SrLaPt$_2$Ge$_6$ in Amm2, no. 38 was studied in HISS, where its theoretical band gap equals 0.00 eV.

Within hybrid DFT (HSE06), Ca3GeO in Imma is found to have a theoretical band gap of 0.62 eV. As measured, Ca3GeO (Imma) has a band gap of 0.8 eV (powder, diffuse reflectance).

Within evGW0@r2SCAN, ordered Cd$_{0.75}$Hg$_{0.25}$Te in R3m, no. 160 (+2.25% uniaxial strain along [1-100], other dimensions held) is found to have a theoretical band gap of 0.93 eV. In experiments on Cd0.75Hg0.25Te (alloy, F-43m), the optical gap is 1.15 eV (film, electrodeposited as x = 0.72, annealed at 300 C with Hg loss, optical absorption).

BaGeSi in Pmmm, no. 47 was studied in hybrid DFT (HSE06), where its theoretical band gap equals 0.00 eV.

Tl$_2$TaBr$_2$Cl$_4$ in C2/m, no. 12 was studied in hybrid DFT (HSE06), where its theoretical band gap equals 1.18 eV.

Within hybrid DFT (HSE06), NaAl$_3$Si$_3$O$_{11}$ in Cc, no. 9 is found to have a theoretical band gap of 5.47 eV.

Within hybrid DFT (HSE06), Sr2UO4 in Pbam is found to have a theoretical band gap of 2.19 eV.

Within hybrid DFT (HSE06), (NH$_4$)$_2$Nd$_2$(CO$_3$)(C$_2$O$_4$)$_3$·2H$_2$O in P$\bar{1}$, no. 2 (remark: 4f levels left out) is found to have a theoretical band gap of 4.92 eV.

Within hybrid DFT (HSE06), Ru(TeO$_3$)$_2$ in P2$_1$/c, no. 14 is found to have a theoretical band gap of 2.09 eV.

Sr$_2$InSn$_6$ in Immm, no. 71 was studied in DFT (r2SCAN), where its theoretical band gap equals 0.00 eV.

Within hybrid DFT (HSE06), CaCr2(P2O7)2 in P1 is found to have a theoretical band gap of 4.42 eV.

Tl$_2$ZrTeO$_6$ in R3, no. 146 was studied in hybrid DFT (HSE06), where its theoretical band gap equals 3.07 eV.

ordered Sr$_{0.5}$Ca$_{0.5}$Rh$_2$Sn$_2$ in Cmmm, no. 65 (+1.5% uniaxial strain along [001]) was studied in DFT-PBEsol, where its theoretical band gap equals 0.00 eV.

Ti$_5$Co in P4/mmm, no. 123 was studied in DFT-PBEsol, where its theoretical band gap equals 0.00 eV.

Ag$_2$VPO$_6$ in C2/m, no. 12 (-1% biaxial strain in the (100) plane) was studied in RS-DDH, where its theoretical band gap equals 3.75 eV.

Within DD-RSH-CAM, ordered Cd$_{0.5}$Zn$_{0.5}$S$_{0.875}$Se$_{0.125}$ in P3m1, no. 156 (on the lattice of Mg4Zn4S7Se) is found to have a theoretical band gap of 2.48 eV.

Cd3Se2Te in C222 was studied in hybrid DFT (HSE06), where its theoretical band gap equals 1.36 eV.

Within DFT (r2SCAN), CuGeO$_3$ in P$\bar{1}$, no. 2 is found to have a theoretical band gap of 1.32 eV. As measured, CuGeO3 (Pmma) has an optical gap of 3.5 eV (roughly, at an unstated temperature, from the absorption edge).

Within hybrid DFT (HSE06), CdGa$_7$ in Fm$\bar{3}$m, no. 225 is found to have a theoretical band gap of 0.00 eV.

Au3InSb2 in I4/mmm (+1.8% shear strain between [100] and [001]) was studied in DFT-PBEsol, where its theoretical band gap equals 0.00 eV.

Tl$_6$SI$_4$ in P4/mnc, no. 128 was studied in SCAN, where its theoretical band gap equals 1.88 eV. In the lab, it shows a band gap of 2.04 eV.

Within DFT (r2SCAN), Cd$_2$SePo in I$\bar{4}$2d, no. 122 is found to have a theoretical band gap of 0.32 eV.

CrSiAsO in Pmc2$_1$, no. 26 was studied in hybrid DFT (HSE06), where its theoretical band gap equals 0.26 eV.

TaFeB$_4$(11$\bar{2}$0) in P6/mmm, no. 191 (6.2 Å film) was studied in PBEsol+SOC, where its theoretical band gap equals 0.00 eV.